compound  symmetry  case  theory  atomic volume [Å^3/atom]  experiment
orthorhombic palladium disulfide  -  -  BEEF-vdW  21.4  volume = 18.99 Å³/atom (diffraction)
Ag  Im-3m  at 10 GPa  HSE06  16.4  Ag (Fm-3m) at ambient pressure: volume = 16.87 Å³/atom (diffraction)
Mo<sub>3</sub>P (trimolybdenum phosphide)  I-42m, no. 121  -  r2SCAN  14.4  volume = 14.46 Å³/atom (173 K, diffraction)
La3SnSi  Cmmm  -  r2SCAN  31.2  -